DD-r²SCANH with spin-orbit coupling run on SrBiO2Br [Cmcm] finished: computed band gap = 5.0 eV
optB88-vdW run on AlB2-type ScB2 [P6/mmm], biaxial ε_∥ = -1.6%, (10-10) plane finished: computed band gap = 0.0 eV; vs measured: unstrained ScB2 (P6/mmm): band gap = 0 eV (a metal, no gap)
r²SCAN run on GdBeB [P63/mmc] finished: computed band gap = 0.0 eV
HSE06 with spin-orbit coupling run on LiBaSb [P-62m] finished: computed band gap = 1.1 eV
TPSS run on Ag3Pb [Pm-3m] finished: computed band gap = 0.0 eV
HSE06 run on CsBiHf2O6 [Pmc21] finished: computed band gap = 5.5 eV
HSE06 run on Cs2KAuO [Cmcm] finished: computed band gap = 2.3 eV
HSE06 run on Sr3Cu2O4 [Amm2] finished: computed band gap = 3.0 eV
HSE06@PBE run on B3 BeS finished: computed band gap = 4.1 eV; vs measured: band gap = 5.5 eV
r²SCAN+rVV10 run on Rb2AgNbS4 [Pccm] finished: computed band gap = 1.9 eV
HSE06@PBE run on K2NiF4-type Cs2CdCl4 [I4/mmm] finished: computed band gap = 4.4 eV; vs measured: Cs2CdCl4 (Ruddlesden-Popper n=1, I4/mmm): optical gap = 4.91 eV (nanostructure, 11 nm, diffuse reflectance UV-vis)
r²SCAN run on MgSb2O6 [P-31m] finished: computed band gap = 3.1 eV; vs measured: MgSb2O6 (P42/mnm): optical gap = 4.05 eV (the middle of three measurements from 3.86 to 4.3 eV, at an unstated temperature)
HSE06 run on Al23O27N5 [R3m] finished: computed band gap = 5.8 eV; vs measured: Al23O27N5 (spinel, Fd-3m): band gap = 6.2 eV
HSE06 run on PbGaBr3 [R3c] finished: computed band gap = 3.0 eV
r²SCAN+U run on MnWO5 [P-1] finished: computed band gap = 1.7 eV
HSE06 run on CsNa(N3)2 [R-3m] finished: computed band gap = 4.9 eV